[r²SCAN+D4] MoO3·H2O [Cmc21]: net magnetic moment μ = 0.00 μB/atom
[PET-OMat-S+D3(BJ) (machine-learned potential)] 2H-SnS2 [P-3m1], -0.5% biaxial strain in the (0001) plane: lowest optical phonon frequency at Γ (imaginary shown as negative) = 201.9 cm^-1
[r²SCAN] TlGaO2 [Ima2]: net magnetic moment μ = 0.00 μB/atom
[a fit to the RPA's screening (on r²SCAN's bands)] ordered BeIn0.75Al1.25S4 [P-4]: screening parameter μ = 1.25 Å⁻¹
[PBE+D3(BJ)] ZnSiN2 (zinc silicon nitride) [P3m1], neutral missing nitrogen atom (next to 1 Si), 36-site supercell: largest atomic spin magnetic moment = 0.242 μ_B
[GGA-PBEsol] BeZn2S3 [P3m1]: static k value = 8.6
[r²SCAN] Na5Ge(PO4)3 [R32]: mass density = 3.20 g/cm^3, energy relative to competing phases = 2 meV per atom, E_coh = 4.88 eV per atom
[GGA-PBE] RhPtIr2 [P4/mmm] (remark: doubtful: it includes the strain energy of another functional's geometry): formation energy per atom = 0.26 eV per atom
[r²SCAN] ThIn [Cmcm]: mass density = 9.49 g/cm^3, energy relative to competing phases = 23 meV per atom, E_coh = 4.56 eV per atom, density of states at the Fermi level = 0.78 per eV per atom
[r²SCAN] SnI2 (tin(II) iodide) [P-3m1]: effective hole mass m_h* along the direction of largest mass = 1.01 m0, energy separation to the next band at the valence band maximum = 1.42 eV, minimum interband spacing to the next-higher band over near-edge electron states = 0.64 eV, smallest separation ΔE_min to the next band for near-edge hole states = 1.30 eV, electron effective mass averaged in the layer plane from r2SCAN = 0.27 m0
[GGA-PBEsol] α-NbPd3, under +2.4% shear between [001] and [110] (remark: doubtful: the differences between the cells may be largely numerical noise or rounding): Drude plasma energy ħω_p averaged over directions = 4.433 eV, ρ_0λ averaged over transport directions = 13.46 10⁻¹⁶ Ω m²
[revPBE] SnSrTi2O6 [Amm2] (remark: doubtful): m_e* = 1.29 m0
[r²SCAN] KIOF4 [Pm]: computed energy gap = 5.42 eV
[GGA-PBEsol] HfAu2Sn [Fm-3m] (remark: doubtful: the cell is unstable against strain in DFT): C11 = 128.9 GPa, C12 = 143.0 GPa, C44 = 38.37 GPa
[PBEsol+DMFT at 600 K with a fixed double counting, paramagnetic] MnFe3B [Cmcm], double counting: fixed, kelvin: 600: gap in the paramagnetic DMFT spectral function = 0.0 eV, maximum persistent local moment μ_loc (one Cartesian component, paramagnetic DMFT) = 2.9 μ_B, largest instantaneous local magnetic moment along one axis from DMFT = 3.25 μ_B
[GGA-PBEsol] L12 Ni3Ge, +1.6% [111] uniaxial strain (remark: doubtful): ρ(300 K) = 38.0 uOhm cm
[r²SCAN+U] KPbFe2O3F3 [Pc]: net magnetic moment μ = 0.00 μB/atom
[GGA-PBE] Mn2PtBe3 [P63/mmc]: mass density = 8.31 g/cm^3, energy relative to competing phases = 43 meV per atom, E_coh = 4.42 eV per atom, density of states at the Fermi level = 0.11 per eV per atom
[r²SCAN+U] Tl2MnO3 [C2/c]: computed lowest direct bandgap = 1.13 eV
[r²SCAN, against HSE06's band edges] UO2Cl2 (uranyl chloride) [Pnma], nitrogen on the oxygen site: donor level below the CBM = 2.49 eV, dopant acceptor level above the VBM = 1.08 eV, min(E_T − E_V, E_C − E_T) for the deepest defect level = 1.08 eV
[r²SCAN] Nb4CN3 [P4/mmm]: mean atomic volume = 10.9 Å³ per atom
[HSE] BaCd2As2 [P63/mmc]: computed energy gap = 0.60 eV [expt.: BaCd2As2 (P-3m1): band gap = 0.73 eV (powder, photoluminescence)]
[r²SCAN+U] stibivanite (VSb2O5) [C2/c]: mass density = 5.13 g/cm^3, energy relative to competing phases = 15 meV per atom [expt.: density = 5.12 g/cm³ (stibivanite)]
[r²SCAN] KTlAl2O4 [P2221]: mass density = 5.07 g/cm^3, E_coh = 5.24 eV per atom